zinc-blende GaN in F-43m, +3% biaxial strain in the (110) plane, other dimensions held / r2SCAN meta-GGA / computed minimum direct band gap: 1.600 eV; vs lab value: unstrained GaN (zincblende, F-43m): band gap 3.27 eV (direct)
2H-MoTe2 in P63/mmc, -0.5% uniaxial strain along [11-20] / M08-HX / computed minimum direct band gap: 3.387 eV; vs lab value: unstrained MoTe2 (P63/mmc): smallest direct gap 1.03 eV (room-temperature photoluminescence)
Be₂HgCd₂S₅ in R3m / optB86b-vdW / computed minimum direct band gap: 0.964 eV
C₁₆H₁₁BrO in P2₁/c, under 2 GPa pressure / DD-r2SCANH / computed minimum direct band gap: 3.455 eV